Reported measurements

In the laboratory, Sr2N (anti-CdCl2 type, R-3m, hexagonal axes, Z = 3, neutron powder diffraction) shows a cell volume of 266.6 Å³.
According to lab measurements, FeGe2 (CuAl2 type, I4/mcm, 12 atoms per cell) has a cell volume of 173 Å³.
According to lab measurements, Li0.5Fe0.5Cr2O4 (alloy, spinel, F-43m, Z = 8) has a cell volume of 569.3 Å³.
In the laboratory, RbAuBr4 (P21/c, 12 atoms per cell, diffraction) shows a cell volume of 406.5 Å³.